DFT results

With r2SCAN+rVV10, we obtain for tetragonal Cs₂PaSeI₅ (space group #107) an occupied Se 4p band center relative to the valence band maximum of -0.62 eV, a per-atom electron population of the occupied I(5p) states of 5.3 and an occupied I 5p band center relative to the valence band maximum of -1.76 eV. With r²SCAN, we obtain for a (0001) slab of rhombohedral Y₂Co₃Ni (space group #166) (outermost layer Ni, subsurface Y) a work function Φ of 3.40 eV. Calculations on orthorhombic Sr₂MgP₂ (space group #72) with r2SCAN+rVV10 yield a bulk-to-shear modulus ratio of 1.97, a longitudinal speed of sound of 5.08 km/s, a transverse speed of sound of 2.79 km/s, a mean sound speed of 3.11 km/s, a Debye temperature of 311 K and a κL,min of 0.67 W/m·K. Calculations on Y3CuGa12 (space group P4/mmm) with r²SCAN yield a CIE L* of 88, a CIELAB a* (+ red, − green) of 0.00, a CIELAB b* (+ yellow, − blue) of 1 and a CIE 1976 a,b chroma of 1. Calculations on monoclinic Cs₃LaAc₂S₆ (space group #12) with r2SCAN+rVV10 yield a bulk-to-shear modulus ratio of 1.86, a longitudinal speed of sound of 3.74 km/s, a transverse speed of sound of 2.09 km/s, a mean sound speed of 2.33 km/s, a Debye temperature of 215 K and a κL,min of 0.42 W/m·K. With r2SCAN+rVV10 with HSE06 band edges, we obtain for Fm-3m LiCl(100) on I-42m Zr3GeO8(001) a VBO (LiCl relative to Zr₃GeO₈) of 0.119 eV and a CBO (LiCl relative to Zr₃GeO₈) of 2.30 eV. Calculations on orthorhombic Rb₂B₂S₅ (space group #62) with r2SCAN+rVV10 yield an effective hole mass along the crystallographic c axis of 2.1 m₀, a m*h,a of 3.4 m₀ and a hole mass along the b-axis of 25 m₀. Calculations on PdSeO3 (space group P21/m) with r2SCAN and r2SCAN+rVV10 yield a high-frequency relative permittivity of 4.82, an ε_ionic of 1.81, a RI of 2.19, a birefringence of 0.402, a reflectivity below the band gap of 0.140 and an αe of 10.0 Å³ per formula unit. With r2SCAN+rVV10, we obtain for rhombohedral Bi₂SbAs (space group #160) a calculated energy band gap of 0.00 eV. Calculations on VS (space group Pnma) (+0.8% uniaxial strain along [100]) with SCAN+rVV10 yield a DOS within ~0.2 eV of EF of 0.871 states/eV per atom. With r²SCAN, we obtain for CaRhCoP2 (space group I-4m2) (+3% shear strain between [110] and [001]) a softest optical mode frequency at q = 0 (negative if unstable) of 146.0 cm^-1. Calculations on Ca3Zn3Hg (space group Imm2) with HISS yield a DOS within ~0.2 eV of EF of 0.558 states/eV per atom. With r²SCAN, we obtain for K2S2O7 (space group C2/c) a single-crystal elastic constant C44 of 11.7 GPa, a single-crystal elastic constant C55 of 11.4 GPa, a single-crystal elastic constant C66 of 8.9 GPa, a single-crystal elastic constant C15 of -8.4 GPa, a single-crystal elastic constant C25 of -6.7 GPa and a single-crystal elastic constant C35 of -0.1 GPa. Calculations on orthorhombic MgP₆N₁₂H₄ (space group #64) with r²SCAN yield a dimensionless Fröhlich coupling strength for electrons of 1.39, a polaron binding energy E_pol (electron) of 136 meV, an e⁻ polaron eff. mass of 0.81 m₀ and a ⟨ħω_LO⟩ of 97 meV. Experimentally, NaVO2 (C2/m) has an ordered moment of 0.98 μB (powder, for V). Calculations on rhombohedral NaVO₂ (space group #166) with r2SCAN+U (remark: the magnetic order is undecided) yield a largest atomic magnetic moment of 1.52 Bohr magnetons and a magnetic polarization J of 0.00 T. With r²SCAN, we obtain for neutral V_U in orthorhombic URuB₄ (space group #65) (U-rich) a formation energy E_f of 4.20 eV.